DFT results

DFT (r2SCAN) gives BaCu4As2 in R-3m a real part of the dielectric constant at a wavelength of 633 nm of 9.0 and an imaginary part of the relative permittivity at 633 nm of 18. DFT (r2SCAN) gives MnInZrS3 in #63 an orbital-resolved DOS at EF for Mn 3d (eV⁻¹ per Mn atom) of 0.36, an orbital-resolved DOS at EF for In 5s (eV⁻¹ per In atom) of 0.023, an orbital-resolved DOS at EF for In 5p (eV⁻¹ per In atom) of 0.13, an orbital-resolved DOS at EF for Zr 4d (eV⁻¹ per Zr atom) of 0.82 and an orbital-resolved DOS at EF for S 3p (eV⁻¹ per S atom) of 0.056. r²SCAN+rVV10 gives SrPb3S4 in R-3m a ρ of 6.53 g/cm3, a formation energy with respect to competing phases of 13 meV per atom and a cohesive energy of the solid of 4.04 eV per atom. DFT (r2SCAN) predicts that ScHfNi4Ga2 in #187 has an ε2 at 3 eV excluding the intraband (Drude) term of 13 and an ε2 at 5 eV excluding the intraband (Drude) term of 9.2. DFT (r2SCAN) gives Sr2NiB10 in #55 a CIELAB lightness of 73, an a* (CIELAB colour) of -2, a color parameter b* of 7 and a C* of 8. DFT (r2SCAN) gives Y8C3OSe3 in #166 a real part of the dielectric constant at a wavelength of 633 nm of 8.6 and an imaginary part of the relative permittivity at 633 nm of 6.3. DFT (r2SCAN) predicts that Rb3La2PuO6 in #12 has a formation energy relative to the convex hull of 5 meV per atom, a cohesive energy of the solid of 5.31 eV per atom, a ρ of 6.26 g/cm3 and a ΔHf (incl. SOC) of -2.771 eV per atom. DFT (r2SCAN) predicts that BaPdZn2Si in #107 has a volume per atom of 20.6 Å³ per atom. r²SCAN+rVV10 gives K2Na2HgP2 in R-3m an in-plane (ab) hole effective mass of 3.5 m₀ and a mh* along c of 3.2 m₀. DFT-PBEsol predicts that Fe6Pd3PtNi4 in #1 has a density of states within about 0.4 eV of the Fermi energy of 1.005 states/eV per atom, a DOS spin polarization near EF of -47.99 %, a max. atomic spin moment ms of 2.821 μB and a ΔH_mix relative to Fe3Pt2Ni2 (C2/m) and Fe3Pd2Ni2 (C2/m) of -1.73 meV per atom. DFT (r2SCAN) predicts that the random-alloy phase of Zn0.25Ti0.75NiSb in #216 has a heat of formation of -0.52 eV per atom. a hybrid's calculation of manganese's light (HSE06 ΔSCF on r²SCAN+U's structure, scaled to measurement) predicts that Mg2CdF6 in #60 (ion: Mn2+) has a photon energy of Mn(II) emission of 2.26 eV. r²SCAN+U gives CoAlCrO4 in Imma a computed band gap of 2.88 eV. DFT (r2SCAN) predicts that Ru3Al2Si in Cmmm has a shear elastic modulus of 132 GPa, a Young's modulus of 335 GPa, a Poisson's ratio ν of 0.27, a ρ of 8.28 g/cm3, a K of 242 GPa and an elastic anisotropy index Aᵁ of 0.01. hybrid DFT (HSE06) predicts that a C-on-O substitution neighboring a Fe-on-Ga substitution in β-Ga2O3 in #12 has a complex binding energy ((C_O–Fe_Ga)^3+ from C_O^3+ + Fe_Ga^0, energy cost of separating the pair) of 0.62 eV, a complex binding energy ((C_O–Fe_Ga)^1+ from C_O^1+ + Fe_Ga^0, energy cost of separating the pair) of 0.62 eV, a complex binding energy ((C_O–Fe_Ga)^0 from C_O^0 + Fe_Ga^0, energy cost of separating the pair) of -0.17 eV, a complex binding energy ((C_O–Fe_Ga)^1- from C_O^1- + Fe_Ga^0, energy cost of separating the pair) of 0.10 eV and a complex binding energy ((C_O–Fe_Ga)^2- from C_O^1- + Fe_Ga^1-, energy cost of separating the pair) of -0.25 eV. Experiment gives Al on CuInSe2 (chalcopyrite) a Schottky barrier for holes of 0.8 eV (effective barrier height, C/V). r²SCAN+rVV10 with HSE06 band edges predicts that the cubic Al(110)/tetragonal CuInSe2(110) contact (remark: this method failed a lab check: a barrier's change between two metals on one substrate) has a φBn of 0.107 eV and a φBp of 0.634 eV. r²SCAN+D3(BJ) predicts that Sc4SSeTe4 in Pm has a minimum optical phonon frequency ω_min at the Γ point (imaginary modes negative) of 61.23 cm⁻¹. r²SCAN+SOC predicts that C14H10Cl3NO4 in C2 has an electronic band gap at the r2SCAN+SOC level of 3.37 eV. r²SCAN+rVV10 gives Ni23Ge6Se4 in #21 (remark: the magnetic order is undecided) a max. atomic moment of 0.19 μB, a saturation magnetization of 0.00 T, a magnitude of the spin polarisation P at the Fermi energy of 0.00 % and a ferromagnetic stabilization energy relative to the lowest competing magnetic order of 0.0 meV per magnetic atom. HSE06+SOC gives hole transport in ordered Mg0.4Hg0.2Zn0.4Se in #119 a S (600 K, doping 1e+18 cm⁻³) of 633 μV/K, a S (600 K, doping 1e+19 cm⁻³) of 436 μV/K, a S (600 K, doping 1e+20 cm⁻³) of 248 μV/K and a S (600 K, doping 1e+21 cm⁻³) of 86 μV/K. Experiment gives As4S5 (P21/m) a volume of 25.16 Å³/atom (diffraction). r²SCAN+rVV10 predicts that As4S5 in P21/m has a volume per atom of 25.2 Å³ per atom. r²SCAN+rVV10 gives CdGeI4 in #12 a shortest bond length from I to its first coordination sphere of 2.999 Å and a maximum distance from I to its first-shell neighbors of 3.011 Å. hybrid DFT (HSE06) predicts that a Mg-on-Hf substitution neighboring an Y-on-Hf substitution in monoclinic HfO2 has an acceptor ionization energy (1-/0) of 1.02 eV, a (1-/0) charge transition level below the CBM of 4.66 eV, a (3-/1-) charge transition level above the VBM of 1.60 eV and a (3-/1-) charge transition level below the CBM of 4.08 eV. DFT (r2SCAN) gives Ca5VN5 in #57 a heat of formation of -1.28 eV per atom. DFT (r2SCAN) gives Y2Ni6B in #225 a heat of formation of -0.35 eV per atom. DFT (r2SCAN) predicts that MgSeO4 in #63 (at 600 kelvin) has a percentage ratio of third-order to harmonic forces under classical thermal sampling of 20, a 100 × τ_4ph⁻¹/τ_total⁻¹ for heat-carrying modes of 11 and a tunnelling contribution as a percentage of thermal conductivity of 12. DFT (r2SCAN) predicts that In2WO6 in #136 (at 300 kelvin) has an intragranular κ_lat along the a axis (grain size 100 nm) of 7.5 W/(m K), a lattice thermal conductivity κL of an individual 100 nm crystallite along the b axis of 7.5 W/(m K) and a κL along c in a single 100 nm grain of 6.8 W/(m K). DFT (r2SCAN) predicts that Ca8Al3 in #2 has a heat of formation of -0.18 eV per atom. DFT (r2SCAN) predicts that ordered Ba0.5Ca0.5CO3 in #11 has a Pugh's ratio B/G of 2.13, a longitudinal speed of sound of 5.28 km/s, a transverse sound velocity of 2.84 km/s, an average acoustic velocity of 3.17 km/s, a Debye temp. of 397 K and a glass limit of κ_lat of 1.1 W/(m K). r²SCAN+U+rVV10 gives RbAg2MnCl8 in #2 an effective mass of electrons of 5.30 m₀. SevenNet-l3i5 (machine-learned potential) gives Ir7Ge in #225 a heat of formation of -0.03 eV per atom. r²SCAN+U predicts that ilmenite-type MnTiO3 (at 600 kelvin) has a frequency ω at which the normalized cumulative κL reaches 50% of 76 cm⁻¹ and a frequency ω at which the normalized cumulative κL reaches 90% of 243 cm⁻¹.